MnTa2O6 in P2/c / r2SCAN+U / energy of formation -2.98 eV/atom
KMgCl2F in P4/mmm / r²SCAN / mean electron mass 0.42 m_e
La2Ni3Ga4Al in P-4m2 / r²SCAN / energy of formation -0.59 eV/atom
Li2BeO2 in I-42d / r²SCAN / net moment 0.00 μB/atom
C8H10N4O5 in P-1 / r2SCAN+rVV10 / nearest neighbours (H–N) 1.01 Å / nearest neighbours (C–H) 1.08 Å / nearest neighbours (C–O) 1.23 Å / nearest neighbours (O–N) 1.25 Å / nearest neighbours (C–N) 1.33 Å / nearest neighbours (C–C) 1.38 Å
Ag2CuAuF6 in P-1 / r²SCAN / field gradient Vzz (Ag) -8.51 ×10²¹ V/m² / field gradient's asymmetry (Ag) 0.36 / field gradient Vzz (Cu) -18.0 ×10²¹ V/m² / field gradient's asymmetry (Cu) 0.37 / quadrupole coupling size (Cu) 95.9 MHz / highest NQR line (Cu) 49.0 MHz
Co3Ir in I4/mmm / r²SCAN / width of hyperbolic range 0.00 eV / mean interband ε2 from 800 to 2500 nm 39
HfSe in Fm-3m, no spin / r²SCAN / volume 19.7 Å³/atom
RuIr3 in I4/mmm / r²SCAN (remark: metallic, and in good metals electrons carry most of the heat) / electronic thermal conductivity by Wiedemann Franz at 300 K 130 W/(m K) / bulk over shear modulus 1.50 / longitudinal sound speed 5.90 km/s / transverse sound speed 3.51 km/s / mean sound speed 3.88 km/s / Debye temperature 479 K / minimum lattice thermal conductivity 1.2 W/(m K)
Bi2SeS2 in R-3m / Boltzmann equation in r2SCAN+rVV10 / share of the lattice thermal conductivity that is tunnelling between modes at 300 K by the Boltzmann equation in r2SCAN 6.00 % / ratio of the best direction's lattice thermal conductivity to the worst's at 300 K by the Boltzmann equation in r2SCAN 3.38 / lattice thermal conductivity in its worst direction at 300 K by the Boltzmann equation in r2SCAN 0.92 W/(m K) / mean width of the phonons, as a share of their frequency, at 300 K by the Boltzmann equation in r2SCAN 3.50 % / mean lattice thermal conductivity at 300 K by the Boltzmann equation in r2SCAN 2.38 W/(m K); vs lab value: Bi2SeS2 (Pnma): thermal conductivity 0.72 W/(m K) (polycrystal, 98% dense, 295 K, less the electrons' part, laser flash)
Sn4OS3 in Pmn2_1 / r2SCAN+rVV10 / nearest neighbours (Sn–O) 2.09 Å / nearest neighbours (Sn–S) 2.55 Å
ordered Hf2.5Ti0.5Rh2 in P4/mmm / r²SCAN / net moment 0.00 μB/atom
Cu3Ag3In2 in R-3m, (10-10) biaxial strain, ε = +3% / r²SCAN / mean in-plane stress, positive in tension 2.465 GPa
Sc2RhPd in P4/mmm / r²SCAN / colour CIELAB (L*) 72 / colour CIELAB (a*) 0.00 / colour CIELAB (b*) 20 / colour CIELAB (C*) 20
LaZn11Al in C2/m / r²SCAN / interband ε2 (3 eV) 14 / interband ε2 (5 eV) 5.3
C10H11Cl2N3Pd in P-1 / r2SCAN+rVV10 shifted to the HSE06 gap / refractive index at 589 nm (at 22° from a) 1.68 / refractive index at 589 nm (at 30° from c) 1.90 / refractive index at 589 nm (nearly perpendicular to the ac plane) 1.93
CoAsO2Cl in P2_1/m / r2SCAN+U / hole mass (along b) 1.5 m_e / hole mass (at 13° from [101]) 1.8 m_e / hole mass (at 2° from [10−1]) 3.7 m_e
AlVO3 in P2_1/m, 300 K / r2SCAN+U / cubic forces at classical thermal displacements percent of harmonic 13 / four phonon percent of heat carrying phonons scattering 2 / tunnelling percent of conductivity 1
EuBi2O4I (102) surface in P4/mmm, top layer O, then O and EuBi2I / r²SCAN / outer atoms move out from slab middle (O) -0.30 Å
Tl2PtBr5Cl in I4mm / WC / highest zone-centre vibration of the computed cell 320.7 cm⁻¹
Ni3Zn22 in C2/m / r²SCAN / energy of formation -0.13 eV/atom
AgAuAl2O4 in P-6m2, at 300 K / r²SCAN / lattice thermal conductivity (a) 43 W/(m K) / lattice thermal conductivity (b) 43 W/(m K) / lattice thermal conductivity (c) 24 W/(m K)
Pb3O4 in P42/mbc, electrons / HSE06 + spin-orbit coupling / Seebeck coefficient at 600 K (doping 1e+18 per cm³) -456 μV/K / Seebeck coefficient at 600 K (doping 1e+19 per cm³) -263 μV/K / Seebeck coefficient at 600 K (doping 1e+20 per cm³) -102 μV/K
Pd2Fe3Ni2 in R3m / SevenNet-0 (machine-learned potential) / bulk modulus 120 GPa